Experimentally, Ta (Im-3m) has a bulk modulus of 200 GPa (298 K, isothermal). Ta (space group Im-3m) was studied in GGA-PBEsol, where its bulk modulus B equals 211 GPa.
Within GGA-PBEsol, AlB2N3 (space group I-4m2, no. 119) (+1.6% isotropic strain within the (001) plane) is found to have a bulk modulus B of 278 GPa.
CaPb3Te4 (space group Pm-3m, no. 221) was studied in PET-OMAD-S (machine-learned potential), where its bulk modulus B equals 42 GPa.
Within PET-OMat-S (machine-learned potential), Ga5AlN5Sb (space group P3m1) (remark: doubtful: the cell is unstable against strain in DFT) is found to have a bulk modulus B of 99 GPa.
ordered Cs0.25K0.75Br (space group Pm-3m, no. 221) was studied in PET-OMAD-S (machine-learned potential), where its bulk modulus B equals 13 GPa.
RhIr3S6 (space group R3, no. 146) was studied in r²SCAN, where its bulk modulus B equals 173 GPa.
Within PET-OMat-S (machine-learned potential), VTaN2 (space group Imm2, no. 44) is found to have a bulk modulus B of 335 GPa.
Experiment gives Na2S (Fm-3m) a bulk modulus of 49.4 GPa (antifluorite). Within GGA-PBEsol, cubic sodium sulphide is found to have a bulk modulus B of 30 GPa.
W2Al3 (space group I4/mmm, no. 139) was studied in GGA-PBEsol, where its bulk modulus B equals 163 GPa.
As measured, HgSe (zinc blende, F-43m) has a bulk modulus of 51.6 GPa (high-pressure elastic constant measurement). wurtzite mercuric selenide was studied in GGA-PBEsol, where its bulk modulus B equals 51 GPa.
Ta3WC2 (space group P3m1, no. 156) was studied in PET-MAD-S 1.6 (machine-learned potential), where its bulk modulus B equals 266 GPa.
Measurements on Mo (Im-3m) find a bulk modulus of 261 GPa (fiber). body-centered cubic molybdenum was studied in GGA-PBE, where its bulk modulus B equals 260 GPa.
α-Ta2C (space group P-3m1) was studied in GGA-PBEsol, where its bulk modulus B equals 273 GPa.
As measured, InAs (F-43m) has a bulk modulus of 60 GPa (zincblende). ZB indium(III) arsenide was studied in GGA-PBEsol, where its bulk modulus B equals 56 GPa.
Within r²SCAN, EuIr3B (space group Fd-3m, no. 227) is found to have a bulk modulus B of 150 GPa.
TlAgHgO2 (space group C2/c, no. 15) (without spin polarization) was studied in r2SCAN+rVV10, where its bulk modulus B equals 36 GPa.
Within r²SCAN, IrAu3Zn4 (space group R3, no. 146) is found to have a bulk modulus B of 139 GPa.
RbBi2CuSe3S (space group Cmcm, no. 63) was studied in r2SCAN+rVV10, where its bulk modulus B equals 45 GPa.
IrRhAg2 (space group P3m1, no. 156) was studied in GGA-PBEsol, where its bulk modulus B equals 196 GPa.
Within r²SCAN, MgNiPt2B (space group P-62m, no. 189) is found to have a bulk modulus B of 190 GPa.
Within GGA-PBE, TbOH (space group F-43m) is found to have a bulk modulus B of 126 GPa.
Within GGA-PBEsol, vacancy-ordered double perovskite rubidium hexachloroplatinate(IV) (cell parameters taken from Cs2PtCl6) is found to have a bulk modulus B of 7 GPa.
Within r2SCAN+rVV10, Tl2BaGeTe4 (space group I-42m, no. 121) is found to have a bulk modulus B of 25 GPa.
Within PET-OMAD-S (machine-learned potential), CaLa3 (space group Pm-3m, no. 221) is found to have a bulk modulus B of 23 GPa.
Within GGA-PBEsol, Li2AlZn (space group F-43m, no. 216) (superlattice period 1 + 1) is found to have a bulk modulus B of 50 GPa.
Within r²SCAN, ZnIn2 (space group Fm-3m, no. 225) is found to have a bulk modulus B of 50 GPa.
Experimentally, NbCr2 (Fd-3m) has a bulk modulus of 229.4 GPa (experiment quoted from Chu et al. 1995). C15 NbCr2 (space group Fd-3m, no. 227) was studied in r²SCAN, where its bulk modulus B equals 243 GPa.
Within GGA-PBEsol, BeZnS2 (space group P3m1, no. 156) (under uniaxial strain of +1% in the [0001] direction) is found to have a bulk modulus B of 84 GPa.
RbKTe (space group F-43m, no. 216) was studied in LDA, where its bulk modulus B equals 15 GPa.
Within r2SCAN+U, ordered KMg0.5Zn0.5F3 (space group Fm-3m, no. 225) is found to have a bulk modulus B of 81 GPa.
PtTe2 (platinum ditelluride) (space group P-3m1, no. 164) was studied in PET-OMAD-S (machine-learned potential), where its bulk modulus B equals 63 GPa.
Ti2CuGa (space group I4/mmm, no. 139) was studied in GGA-PBEsol, where its bulk modulus B equals 137 GPa.